First-principles data

crystal  symmetry  system  theory  remark  result
Na2SiO2(OH)2·4H2O  P-1  O vacancy defect  HSE06 hybrid DFT  further charges may be stable  transition level above valence band (+2/0) 2.27 eV; transition level below conduction band (+2/0) 4.14 eV
Ge3Bi6SbAs2  C2/m  lattice parameters set to Sn3Bi6SbAs2 values  DFT (PBEsol)  -  calculated band gap 0.0 eV
Co2IO6  P2/m  -  HSE06 hybrid DFT  -  calculated least direct gap 1.81 eV; calculated band gap with spin-orbit coupling 1.78 eV
FeTi3P6O24  R3  -  r²SCAN+U  -  net magnetic moment 0.2 μB per atom
magnesium orthovanadate  R-3m  Ni-for-Mg substitution  r²SCAN with HSE06 band edges  -  emission width at 300 K (electron capture at charge +1) 0.67 eV
SrTa2O6  P4/mmm  +1% biaxial strain in the (001) plane  HSE06 hybrid DFT  -  onset of strong absorption (10 per μm) 4.780 eV; reflectance at 589 nm 12.20 %; refractive index at 589 nm 2.073; extinction coefficient at 589 nm 0.000; refractive index at 193 nm 2.306; extinction coefficient at 193 nm 1.067
Ru3ZrSc2  P-3m1  -  r2SCAN meta-GGA  -  mean interband ε2 from 800 to 2500 nm 10
PtPd2V  P4/mmm  -  SevenNet-l3i5 (machine-learned potential)  -  formation energy -0.3 eV per atom
HfMn2Cu2Zn  Imm2  -  MACE-MPA-0 (machine-learned potential)  doubtful: the cell and its end members may not have kept one structure  energy of mixing from HfCu4Zn and HfMn4Zn in the F-43m structure 95.56 meV/atom
Y2CaO2  I4/mmm  -  DFT (PBEsol)  -  bulk modulus 42 GPa
sodalite-type Al6Sr4O12Se  -  -  an estimate of Ce³⁺'s light (r²SCAN+U ΔSCF and a learned potential's force constants)  -  estimated Stokes shift of Ce³⁺ 0.14 eV; estimated width of each of Ce³⁺'s two emission bands at 300 K 146 meV
V2O3F2  P-1  -  r²SCAN+U  -  hole mass (at 3° from [110]) 2.6 m_e; hole mass (at 28° from [1−11]) 8.4 m_e; hole mass (at 9° from [011]) 20 m_e
TaHf3S4Se4  Cm  neutral Se vacancy defect (site 1 of 4), 24-atom simulation cell, with respect to the elemental phases  rVV10  -  formation energy 3.5 eV
6H-zinc monoselenide  P6_3mc  -  r²SCAN with spin–orbit coupling  -  undoped Seebeck coefficient (900 K) -752 μV/K
Mo2La2O7  I4_1/a  -  r²SCAN+U  -  formation energy -2.9 eV per atom
glassy (La2O3)0.613(Al2O3)0.189(SiO2)0.198  -  -  r²SCAN+rVV10  a learned potential made the glass  density 5.380 g/cm³; Young's modulus 73.945 GPa; mean coordination of the cations 5.852; mean bond length 2.317 Å; formation energy -3.553 eV/atom
In2Tl3NaCl6  C2/m  -  r²SCAN+rVV10 shifted to the HSE06 gap  -  refractive index at 589 nm (perpendicular to the bc plane) 2.32; refractive index at 589 nm (along c) 2.36; refractive index at 589 nm (along b) 2.57
Ga4CuIr3  I4/mmm  -  r2SCAN meta-GGA  -  calculated band gap 0.0 eV
Pt3Co(221) surface  Pm-3m  -  r2SCAN meta-GGA  -  surface energy 2.0 J/m²
RhLaTeO6  P-31c  at T = 600 K  r2SCAN meta-GGA  -  lattice thermal conductivity 4.0 W/(m K); isotopically pure lattice thermal conductivity 4.1 W/(m K); lattice thermal conductivity in 100 nm grains 3.4 W/(m K); lattice thermal diffusivity 1.5 mm²/s; isochoric heat capacity 2.78 MJ/(m³ K); heat capacity weighted anharmonic linewidth percent of frequency 2.0
Mg3LaSb3  R-3  -  r²SCAN+rVV10  -  rms displacement along one axis at 0 K (La) 0.038 Å; rms displacement along one axis at 0 K (Mg) 0.061 Å; rms displacement along one axis at 0 K (Sb) 0.040 Å
In(TeO3)F  P21/c  -  r²SCAN+rVV10  -  bulk modulus 39 GPa
AlGa3N3Sb  Pm  -  r2SCAN meta-GGA  -  lattice constant a 5.190 Å; lattice constant b 3.256 Å; lattice constant c 7.457 Å; density 5.271 g/cm³; mean distance to the nearest neighbour 1.999 Å; β of the conventional cell 91.13 °
MgP2  Cmce  -  r2SCAN meta-GGA  -  highest phonon frequency 464 cm-1; highest longitudinal phonon frequency at gamma 464 cm-1; mean phonon frequency 255 cm-1; Debye temperature of the mean phonon frequency 488 K; widest phonon gap 80 cm-1; zero point energy 47.3 meV/atom
Cu2La3Te7  Ama2  -  r²SCAN+rVV10  -  mean Bader basin volume (La) 22.5 Å³; mean Bader basin volume (Cu) 15.6 Å³; mean Bader basin volume (Te) 38.7 Å³
Ag3I2F  Cmcm  -  r²SCAN+rVV10  -  calculated least direct gap 2.41 eV; calculated band gap with spin-orbit coupling 1.88 eV
PbZnCa  P6_3/mmc  -  r2SCAN meta-GGA  -  electrons per atom (filled shells, Zn 3d) 10; band centre from the Fermi level (filled shells, Zn 3d) -8.01 eV; electrons per atom (filled shells, Pb 6s) 1.8; band centre from the Fermi level (filled shells, Pb 6s) -9.32 eV; electrons per atom (filled shells, Pb 6p) 4.3; band centre from the Fermi level (filled shells, Pb 6p) -2.43 eV
Ti2Hf2N3  C2/m  -  DFT (PBEsol)  -  shear modulus 136 GPa; Young's modulus 341 GPa
TiV4WSi2  Pm  -  r2SCAN meta-GGA  -  net magnetic moment 0.0 μB per atom
indium monoarsenide  -  Zr-for-In substitution, 1 in every 27 substituted  DFT (PBEsol)  doubtful  substitution energy 0.1 eV
Ta2Te  P4/nmm  -  r2SCAN meta-GGA  -  phonon energy below which half of the resistivity at 77 K lies 9.6 meV
Sn4InMg  P2_1/c  -  r2SCAN meta-GGA  -  electrons per atom (filled shells, Sn 5p) 2.5; band centre from the Fermi level (filled shells, Sn 5p) -3.12 eV